Q: What does r2SCAN+rVV10 give for CsRb2ThI8 (space group P2/m)?
A: The N(EF) is 0.045 per eV per atom.

Task: estimate the DFT-r2SCAN result for SnHf3O8 (space group P2).
Answer: electronic part of the relative permittivity (εel) 4.32, ε_ionic 14.3, index of refraction (n) 2.08, birefringence magnitude 0.069, optical reflectivity at photon energies below Eg 0.123 and electronic polarisability 18.3 Å³ per formula unit

Q: What does r2SCAN+rVV10 give for Co2La2S5 (space group C2/m)?
A: The calculated smallest direct band-gap energy Eg,dir is 0.84 eV.

Q: What does evGW@r2SCAN give for BaSbO3 (space group R-3) (-1.5% biaxial strain in the (11-20) plane)?
A: The calculated band gap Eg is 1.89 eV.
When unstrained BaSbO3 (breathing-distorted cubic perovskite, Fm-3m) is measured, the smallest direct gap is 2.54 eV (powder, 300 K, diffuse reflectance spectroscopy).

Q: What does r2SCAN+rVV10 give for ZrZn3S5 (space group Pmn21) (NM calculation)?
A: The mean atomic volume is 20.1 Å³ per atom.

Task: estimate the DFT-r2SCAN result for AgTeO4 (space group Pca21).
Answer: conduction-band effective mass along a 1.8 m0, effective mass of electrons along the crystallographic b axis 2.3 m0 and me* along c 3.8 m0

Task: estimate the r2SCAN+rVV10 result for GaZnSr4 (space group P4/mmm).
Answer: bulk modulus K 21 GPa

Task: estimate the GW (G0W0@r2SCAN) result for pyrite-type PtP2.
Answer: calculated smallest direct band-gap energy Eg,dir 2.05 eV, VBM quasiparticle weight Z 0.79, QP renormalization factor Z_CBM 0.78 and calculated direct band gap with SOC 2.08 eV

Q: What does r2SCAN + spin-orbit coupling give for ScBiSe3 (space group P21/m) (remark: The undoped crystal's own electrons and holes change the coefficient by 10 μV/K or more up to 10¹⁸ per cm³ at 600 K and up to 10¹⁹ at 900 K, and the second set's often at heavier doping and lower temperature too. Those values hang on the gap, and on giving electrons and holes the same relaxation time. r2SCAN usually makes a gap too narrow. HSE06 gives these bands a gap of 0.84 eV)?
A: The intrinsic Seebeck coefficient at room temperature is -31 uV/K.

Q: What does r2SCAN+U give for NiAsO2 (space group R-3m)?
A: The imaginary part of the interband dielectric function at 0.5 eV is 16, the imaginary part of the interband dielectric function at 0.75 eV is 18, the imaginary part of the interband dielectric function at 1 eV is 14, the imaginary part of the interband dielectric function at 1.25 eV is 11, the imaginary part of the interband dielectric function at 1.5 eV is 10 and the imaginary part of the interband dielectric function at 2 eV is 7.2.

Q: What does DFT-r2SCAN give for B20 SnRh(201)?
A: The specific surface energy is 1.18 J/m2.

Task: estimate the r2SCAN+rVV10 result for Tl2Na3I5 (space group R-3m).
Answer: ΔEf -1.16 eV/atom

Task: estimate the HSE06+D3 result for C4H10Cl2N10Zn (space group C2/c) (+2.4% (001) biaxial strain).
Answer: calculated band gap Eg 5.73 eV

Task: estimate the DFT-r2SCAN result for Nb2La2BaO9 (space group I4/mmm).
Answer: ΔEf -3.40 eV/atom

Task: estimate the r2SCAN+rVV10 result for CuC2O2N2H10Cl2 (space group P-1).
Answer: root mean square displacement (RMSD) of O along the crystallographic a axis at 298 K 0.146 Å, square root of the b-axis mean-square displacement of O at 298 K 0.161 Å, O c-axis RMS displacement at 298 K 0.133 Å, root mean square displacement (RMSD) of Cl along the crystallographic a axis at 298 K 0.141 Å, square root of the b-axis mean-square displacement of Cl at 298 K 0.137 Å and Cl c-axis RMS displacement at 298 K 0.147 Å

Task: estimate the G0W0@r2SCAN, with spin-orbit coupling where it matters, averaged at 300 K, over all directions result for Al3GaN4 (space group Pmn21).
Answer: average hole effective mass (G0W0) 1.07 m0

Task: estimate the r2SCAN+rVV10 result for RbLiTeCl6 (space group P312).
Answer: distance to the convex hull 42 meV atom⁻¹, energy of cohesion 2.86 eV/atom, mass per unit volume 2.65 g/cm³ and ΔEf with SOC -1.426 eV/atom

Task: estimate the DFT-r2SCAN result for Pd2Ca2Ge (space group Fdd2).
Answer: relative increase in electrical resistivity with temperature at room temperature 0.35 % per K, ρ(77 K) 14 micro-ohm cm, 300 K resistivity of a 8 nm line along the most conductive of the three axes 84 micro-ohm cm, current-weighted average electron MFP ⟨ℓ⟩ at room temperature 9.5 nm, Drude momentum relaxation time at room temperature 20 fs and κe (Wiedemann–Franz, 300 K) 9.9 W/m·K

Q: What does HSE06 + spin-orbit coupling give for p-type conduction in LaNbO6Te (space group P-1) (remark: The holes are so heavy that they may hop rather than move in bands, which the calculation assumes)?
A: The peak thermoelectric power factor per relaxation time at room temperature is 5.6 ×10¹⁰ W/(m K² s), the peak thermoelectric power factor per relaxation time at 600 K is 4.4 ×10¹⁰ W/(m K² s) and the peak thermoelectric power factor per relaxation time at 900 K is 4.2 ×10¹⁰ W/(m K² s).

Task: estimate the DFT-r2SCAN result for Ti2AgAu (space group Pmma).
Answer: N(EF) 0.52 per eV per atom

Task: estimate the DFT-r2SCAN result for AgSr3O4 (space group P4/mmm).
Answer: ΔEf -2.23 eV/atom

Q: What does r2SCAN+rVV10 give for ThNBr (space group P4/nmm)?
A: The hydrostatic pressure coefficient of the energy gap is -68.4 meV/GPa, the calculated derivative of the band gap with respect to ln V is 2.91 eV, the calculated direct-gap volume deformation potential aV is 3.87 eV and the bulk modulus under hydrostatic loading is 42.6 GPa.

Q: What does DFT-HSE06 give for PbMg2ZnSeTe3 (space group Amm2)?
A: The mean atomic volume is 26.9 Å³ per atom.

Q: What does MACE-MPA-0 (machine-learned potential) give for MoNb5 (space group Cmmm) (-2.4% [010] uniaxial strain) (remark: without LO-TO splitting)?
A: The highest optical phonon frequency at Γ is 224 1/cm.

Task: estimate the DFT-r2SCAN result for Ga3AuMg3 (space group C2/m).
Answer: Au-5d N(EF) per eV per Au atom 0.062, Ga-4s N(EF) per eV per Ga atom 0.051 and Ga-4p N(EF) per eV per Ga atom 0.41

Q: What does DFT-r2SCAN give for PtPdSrBa (space group Amm2)?
A: The plasma frequency is 1.00 eV, the √⟨v_F²⟩ is 3.53 ×10⁵ m/s, the product of resistivity and mean free path is 201 ×10⁻¹⁶ Ω m², the minimum unscreened plasma frequency is 0.59 eV, the maximum plasma frequency is 1.48 eV and the product of resistivity and electron mean free path along the most favourable axis is 92.5 ×10⁻¹⁶ Ω m².

Task: estimate the r2SCAN+rVV10 result for Pm-3m LuMg(110) on Pnma Sr3GeO(100).
Answer: minimum atom–atom distance between film and substrate 2.85 Å and interface dipole 1.82 eV

Q: What does r2SCAN+rVV10 give for elpasolite TbNaCs2Cl6 (remark: 4f moments left out)?
A: The total magnetic moment per atom is 0.00 μB per atom.

Q: What does DFT-HSE06 give for Ga4SiO8(001) (space group C2/m) (15.1 Å thick film)?
A: The surface electron affinity is 4.82 eV.

Q: What does DFT-r2SCAN give for Sn2InNi9 (space group P4/mmm) (remark: metallic, and in good metals electrons carry most of the heat)?
A: The bulk modulus divided by modulus of rigidity is 2.14, the longitudinal sound velocity is 5.50 km/s, the S-wave velocity VS is 2.95 km/s, the mean acoustic wave velocity is 3.30 km/s, the Debye temperature (ΘD) is 422 K and the minimum lattice contribution to the thermal conductivity is 1.2 W/m·K.

Q: What does r2SCAN+rVV10 give for Si2TeSe3 (space group Cm)?
A: The Si–Se nearest-neighbor distance is 2.29 Å and the Si–Te nearest-neighbor distance is 2.50 Å.

Task: estimate the r2SCAN+rVV10 result for AlLiRb2P2 (space group Ibam).
Answer: energy spacing of the two uppermost valence bands 0.42 eV